NbYSr2O6 (C2/m, No. 12)
functional: HSE
calculated E_g (direct): 4.920 eV
experiment: NbYSr2O6 (P21/c): band gap = 3.9 eV (powder, diffuse reflectance)

Hf3GeO8 (P-43m)
functional: GGA-PBEsol
calculated E_g (direct): 4.390 eV